Calculated properties

Calculations on PrBi3Se6 [P21/m] with r2SCAN+rVV10, harmonic yield an upper-to-lower edge frequency ratio of the lowest phonon band gap from dispersion-corrected r2SCAN (1 if no gap) of 1, a ZPVE (r²SCAN) of 20.4 meV per atom and a vibrational contribution to the entropy at 298 K using the r²SCAN functional of 444 J/(mol K).
Calculations on CeCmO4 [P4/mmm] with r2SCAN, harmonic yield a r2SCAN first phonon gap ω_top/ω_bottom (no gap = 1) of 1, a ZPVE (r²SCAN) of 54.1 meV per atom and a vibrational contribution to the entropy at 298 K using the r²SCAN functional of 2.72 k_B per atom.
Calculations on Hf2Si [I4/mcm] with r²SCAN yield a volume V at T = 300 K of 18.66 Å3/atom, a density at 300 K of 11.42 g/cm3, a bulk modulus without zero-point or thermal effects of 147 GPa, an incompressibility at 0 K of 146 GPa, an incompressibility at 300 K of 144 GPa and a heat capacity Cp at 300 K of 70.2 J/(mol K). When it is measured, the density is 11.7 g/cm³ (tetragonal, calculated from lattice constants).
Calculations on Pd3Ag2Cu2 [C2/m] with PBEsol+DMFT yield an electronic specific heat coefficient of 3.773 mJ/(mol K²).
Calculations on TaRhIrAl [I-4m2] with r²SCAN yield an energy above the convex hull of 65 meV per atom, an E_coh of 6.87 eV atom⁻¹, a density of states at the Fermi level of 0.21 per eV per atom, a bare Sommerfeld coefficient of 1.96 mJ/(mol K²), a mass density of 14.07 g/cm3 and an E_form (SOC) of -0.846 eV atom⁻¹.
Calculations on SrFeSbO5 [C2/c] with r2SCAN+U yield a CV,m at 50 K of 24.8 J/(mol K), a CV,m at 100 K of 64.8 J/(mol K), a CV,m at 200 K of 122.4 J/(mol K), a CV,m at 298 K of 152.8 J/(mol K), a CV,m at 600 K of 184.8 J/(mol K) and a CV,m at 1000 K of 193.6 J/(mol K).
Calculations on CaNi2As2 [P4/nmm] with PBEsol+DMFT yield an electronic specific heat coefficient of 8.790 mJ/(mol K²). In experiments on CaNi2As2 (I4/mmm), the Sommerfeld coefficient is 9.3 mJ/(mol K²) (from 2 to 10 K, from the heat capacity, on a single crystal).
Calculations on CaMnOS [Cmc21] with r²SCAN yield a CV,m at 50 K of 17.6 J/(mol K), a CV,m at 100 K of 45.6 J/(mol K), a CV,m at 200 K of 75.6 J/(mol K), a CV,m at 298 K of 86.8 J/(mol K), a CV,m at 600 K of 96.0 J/(mol K) and a CV,m at 1000 K of 98.4 J/(mol K).
With PBEsol+DMFT, we obtain for Hf2VS2Se4 [P-3m1] (+1.6% uniaxial strain along [0001]) an electronic specific heat coefficient of 27.891 mJ/(mol K²).
Calculations on (C8H14N2)Br2 [P-1] with r2SCAN+rVV10 yield a CV,m at 50 K of 68 J/(mol K), a CV,m at 100 K of 114 J/(mol K), a CV,m at 200 K of 172 J/(mol K), a CV,m at 298 K of 226 J/(mol K), a CV,m at 600 K of 372 J/(mol K) and a CV,m at 1000 K of 484 J/(mol K).
Calculations on CuMg7O8 [P4/mmm] with r²SCAN yield an energy above the convex hull of 22 meV per atom, an E_coh of 5.09 eV atom⁻¹, a density of states at the Fermi level of 0.07 per eV per atom, a bare Sommerfeld coefficient of 2.6 mJ/(mol K²) and a mass density of 4.04 g/cm3.
Calculations on NaCl-type HoBi with r2SCAN+rVV10 yield a phonon contribution to the entropy (T = 50 K) of 17.6 J/(mol K), a phonon contribution to the entropy (T = 100 K) of 43.0 J/(mol K), a phonon contribution to the entropy (T = 200 K) of 74.8 J/(mol K), a phonon contribution to the entropy (T = 298 K) of 94.2 J/(mol K), a phonon contribution to the entropy (T = 600 K) of 128.8 J/(mol K) and a phonon contribution to the entropy (T = 1000 K) of 154.2 J/(mol K).
With r²SCAN, we obtain for Ba3YAl8 [R3m] an energy above the convex hull of 101 meV per atom, an E_coh of 3.51 eV atom⁻¹, a density of states at the Fermi level of 0.41 per eV per atom, a bare Sommerfeld coefficient of 11.5 mJ/(mol K²) and a mass density of 4.11 g/cm3.
Calculations on Ti4Mo2Ga3C3 [C2/c] with r²SCAN yield an energy above the convex hull of 5 meV per atom, an E_coh of 5.80 eV atom⁻¹, a density of states at the Fermi level of 0.33 per eV per atom, a bare Sommerfeld coefficient of 9.2 mJ/(mol K²) and a mass density of 6.53 g/cm3.
With PBEsol+DMFT, we obtain for Ti2Fe2Ni2GaAl [P-4m2] an electronic specific heat coefficient of 28.384 mJ/(mol K²).
With r2SCAN+DMFT at 600 K with a fixed double counting, we obtain for Ti2FeZn3 [P63/mmc] (double counting: fixed, bands: r2scan, kelvin: 600) a magnetic-ion character at the poorer band edge in DMFT, set to 0 if gapless or if a wide band determines the gap of 0.00 % and an electronic heat capacity coefficient by DMFT of 35.4 mJ/(mol K²).